First-principles data

trigonal Ga7 In1 S2 Se6 (space group P3m1), under 1 GPa; r2SCAN+D3(BJ); cell volume per atom 23.6 Å3/atom
monoclinic As2 Ba2 Ca1 (space group P21/c); r2SCAN+rVV10 shifted to the HSE06 gap; refractive index at 589 nm approximately along c* 3.14; refractive index n at 6° from [100] (λ = 589 nm) 3.29; b-axis refractive index at 589 nm 3.29
monoclinic As4 Hf1 Ni2 Pd2 Ti2 (space group Pm); r2SCAN meta-GGA; DOS at EF with SOC 0.16 per eV per atom
SrSc4Si5O17 (space group P21/m); r2SCAN meta-GGA; energy above the convex hull 0.0 meV per atom; crystal binding energy relative to isolated atoms 6.73 eV per atom; ρ 3.53 g/cc
MgTe (space group Fm-3m); PBEsol+D3(BJ); computed min. direct gap 1.987 eV [measured: MgTe (F-43m): band gap 3.5 eV (quoted in the Experimental column of Table 1)]
orthorhombic F8 Pb2 Zr1 (space group Pnma); r2SCAN shifted to the HSE06 gap; n∞ 1.76; ε∞ 3.10; 589 nm refractive index 1.79; Δn (long-wavelength limit) 0.017; birefringence at 589 nm 0.018; Abbe's number 48
hexagonal Ga4 Ta5 (space group P63/mcm); r2SCAN meta-GGA; formation energy -0.31 eV per atom
trigonal Ge1 Lu1 Te3 (space group P-31m); SevenNet-0+D3(BJ) (machine-learned potential); formation energy -0.70 eV per atom
TiTaAlC (space group P-6m2); r2SCAN meta-GGA; per-atom electron population of the occupied Ti(3d) states 2.8; Ti 3d-band center vs. EF (occupied states) -2.56 eV; per-atom electron population of the occupied Ta(5d) states 3.9; Ta 5d-band center vs. EF (occupied states) -3.26 eV; per-atom electron population of the occupied Al(3p) states 2.3; Al 3p-band center vs. EF (occupied states) -3.05 eV
tetragonal Co4 Cu1 Ti3 (space group P4/mmm); r2SCAN meta-GGA (remark: the magnetic order is undecided); largest atomic magnetic moment 1.38 μ_B; magnetic polarization J 0.18 T; modulus of the electron spin polarization P(EF) 57 %; magnetic energy difference ΔE = E_other − EFM (lowest-energy other order) -42 meV per magnetic atom
cubic Au1 Ru1 Sc2 (space group Fm-3m); r2SCAN meta-GGA; ⟨V_Bader⟩(Sc) 10.4 Å^3; ⟨V_Bader⟩(Ru) 24.4 Å^3; ⟨V_Bader⟩(Au) 25.5 Å^3
tetragonal I4 Mg1 Rb2 (space group I4/mmm); BLYP; lowest ω_opt(Γ) (< 0 if imaginary) 11.99 cm-1; ⟨ε∞⟩ 3.115; zero-frequency electronic refractive index (directional average) 1.765; birefringence Δn (ne − no) -0.032
orthorhombic Al6 Fe6 Nb1 (space group Immm); r2SCAN meta-GGA; density of states at the Fermi level 0.59 per eV per atom
SrGa4Se7 (space group Pmn21); r2SCAN+rVV10; magnetic moment 0.00 μB/atom
Al2NbO5 (space group P-1); r2SCAN+rVV10; ρ 4.37 g/cc; energy above the convex hull of competing phases 55 meV per atom; crystal binding energy relative to isolated atoms 6.68 eV per atom
Sr3Al3NbSi2O14 (space group P321); r2SCAN meta-GGA; principal EFG component Vzz at the Sr site 3.71 ×10²¹ V/m²; quadrupole asymmetry parameter for strontium 0.07; Sr NQCC (absolute value) 27.4 MHz; highest ν_NQR(Sr) 4.56 MHz; principal EFG component Vzz at the Al site -2.21 ×10²¹ V/m²; quadrupole asymmetry parameter for aluminum 0.05